According to PET-OMat-S (machine-learned potential), LaMn12 (I4/mmm) has an elastic constant C44 of 47.45 GPa, a VRH Poisson's ratio of 0.280, a longitudinal wave speed cL in a polycrystal of 4.753 km s⁻¹, a shear sound speed (polycrystalline) of 2.626 km s⁻¹ and a Debye temperature derived from elastic moduli of 372.3 K.
According to PBEsol, Zr2NiAl3 (R-3m) has an E_form of -0.59 eV/atom.
According to PET-OMATPES (a learned potential that was trained on r2SCAN), at its own relaxed structure and not DFT's, A15 niobium-tin has an E_form of -0.22 eV/atom. As measured, NbSn0.3333 (alloy, Pm-3n) has a formation enthalpy of -21.59 kJ/mol, or -0.1678 eV/atom (298 K, Knudsen effusion mass spectrometry at high temperature).
According to PBEsol+D3, ZnBi2Te (R3m) has an elastic constant C44 of 13.54 GPa and a VRH Poisson's ratio of 0.333.
At the HSE06 level, RhSnS (P-1) shows a calculated largest eigenvalue gap in the neighborhood of the Fermi level of 0.544 eV and a calculated HOMO-LUMO energy gap ΔEHL of 0.544 eV.
According to HSE06, CsRb2IrO4 (I-4m2) has a cell length a of 6.620 Å, a c of 7.842 Å, a theoretical density of 5.412 g/cm^3 and an average distance from each atom to its closest neighbor of 2.284 Å.
At the r2SCAN+rVV10 level, Mg4In3Bi2 (P-1) shows an In 5s contribution to N(EF) in states per eV per In atom of 0.12, an In 5p contribution to N(EF) in states per eV per In atom of 0.47, a Bi 6s contribution to N(EF) in states per eV per Bi atom of 0.035 and a Bi 6p contribution to N(EF) in states per eV per Bi atom of 0.41.
At the r²SCAN level, BaV4O6 (P4/mmm) shows a calculated energy gap of 0.00 eV.
At the r2SCAN+U level, TlCa3Fe2O8 (Pmm2) shows a magnetic moment per atom of 0.00 Bohr magnetons per atom.
According to MS0, MgZr2Rh (P4mm) (pressurized to 4.5 GPa) has a near-Fermi-level density of states (DOS, window half-width ≈ 0.2 eV) of 0.469 states/eV per atom and a mean magnitude of the group velocity on the Fermi surface of 4.109 10⁵ m/s.
At the r2SCAN+rVV10 level, K3ScTe3 (C2/m) shows a zz component of the Sc electric-field-gradient tensor in its principal axis system of 2.74 ×10²¹ V/m², a Sc quadrupolar asymmetry parameter ηQ of 0.19, an abs(CQ) for Sc of 14.6 MHz and a highest-frequency Sc NQR line of 3.11 MHz.
At the r2SCAN+U level, CoRuF6 (P1) shows an effective mass of holes in the [1−10] direction of 16 m₀.
At the r²SCAN level, Ge diffusing interstitially in diamond-cubic carbon (doubly positive) shows a migration energy Em for 3D transport of 5.19 eV.
According to PBEsol, Ta3W2Mo (P3m1) has a near-Fermi-level density of states (DOS, window half-width ≈ 0.2 eV) of 0.759 states/eV per atom, a free-carrier plasma energy averaged over all directions of 7.367 eV, a ħω_p,ab of 7.521 eV, a bare c-axis plasma frequency ωp,c of 7.050 eV, a ρ0λ averaged over transport directions of 7.125 10⁻¹⁶ Ω m² and a product of resistivity and electron mean free path in the ab plane of 6.769 10⁻¹⁶ Ω m².
According to r²SCAN, YNi2Al (Pmma) has an E_form of -0.52 eV/atom.
According to r2SCAN+rVV10, C9H13Cl2CuN3 (P-1) has a separation of the two highest valence bands in the VBM spin channel of 0.08 eV.